Computed values

orthorhombic MoMn2B4(011) surface (space group Immm), outermost layer a half-occupied layer of Mo, subsurface Mn
functional: r²SCAN
change in distance of the outermost Mo atoms from the slab midplane on relaxation: -0.23 Å

MgCl2, sheet, -0.5% biaxial strain in its plane
functional: HSE
mean nearest-neighbour (NN) spacing: 2.498 Å
thickness between the outermost atoms: 2.733 Å
min. Cl–1NN distance: 2.498 Å
maximum distance from Cl to its first-shell neighbors: 2.498 Å

orthorhombic Th2Au3Zn (space group Imm2)
functional: r²SCAN
Zn 3d PDOS per atom integrated over occupied states: 9.9
barycentre of the filled part of the Zn 3d band referenced to the Fermi energy: -7.64 eV

PuTa4O12 (space group I4/mmm)
functional: r2SCAN shifted to the HSE06 gap
refractive index perpendicular to the c axis at 589 nm: 2.16
index of refraction along c at a wavelength of 589 nm: 2.33

orthorhombic RbLuFeO3 (space group Cmcm)
functional: r2SCAN+U
electron DOS effective mass: 0.53 m_e
effective DOS Nc (T = 300 K): 9.7e+18 cm^-3
energy distance to the next-lowest conduction band with the same spin orientation: 0.21 eV
hole effective mass: 2.7 m_e
valence band DOS mass: 4.8 m_e
valence-band effective DOS at 300 K: 2.6e+20 cm^-3

alpha-VIr, +2.4% uniaxial strain along [010]
functional: LDA
minimum optical phonon frequency ω_min at the Γ point (imaginary modes negative): 117.9 1/cm

Cu4ZnO3 (space group R-3m)
functional: r²SCAN
magnetic moment per atom: 0.00 μ_B/atom

LiSmTeSe (space group R-3m), 2 + 2 superlattice
functional: HSE
magnetic moment per atom: 1.25 μ_B/atom

tetragonal MgTiZn (space group P4/nmm)
functional: HSE
formation enthalpy: -0.08 eV/atom

tetragonal Nb6VCu (space group I4/mmm)
functional: r²SCAN
density of states at the Fermi level: 0.87 per eV per atom

t-LiFeO2 (space group Pna21)
functional: r2SCAN+U
ratio of bulk modulus to shear modulus: 2.15
speed of longitudinal sound waves: 6.31 km s⁻¹
transverse acoustic velocity: 3.38 km s⁻¹
average speed of sound: 3.77 km s⁻¹
θD: 505 K
minimum lattice contribution to the thermal conductivity: 1.5 W/m-K
observed: LiFeO2 (alloy, Fm-3m): Debye temperature 592 K (calorimetric, T³ term of low-temperature heat capacity)

hexagonal Ru12Zn2P7 (space group P-6)
functional: r²SCAN
magnetic moment per atom: 0.05 μ_B/atom

orthorhombic Al2BN2P (space group Imm2), on the lattice of Ga2BN2P
functional: SCAN
computed band-gap energy: 1.45 eV

orthorhombic NiP (space group Cmc21)
functional: r²SCAN
energy below which phonons contribute half of the electrical resistivity at 77 K: 15 meV

La2Mg4RuAg (space group Amm2)
functional: r²SCAN
ruthenium electric field gradient (Vzz): 13.3 ×10²¹ V/m²
ruthenium electric field gradient (EFG) asymmetry parameter: 0.55
magnitude of the Ru quadrupole coupling constant: 148 MHz
highest Ru NQR frequency: 42.2 MHz
silver electric field gradient (Vzz): 10.6 ×10²¹ V/m²
silver electric field gradient (EFG) asymmetry parameter: 0.02

orthorhombic La2ZnSi (space group Imm2)
functional: r²SCAN
reflectivity at 450 nm: 56 %
reflectivity at 550 nm: 59 %
reflectivity at 633 nm: 60 %
reflectivity at 650 nm: 60 %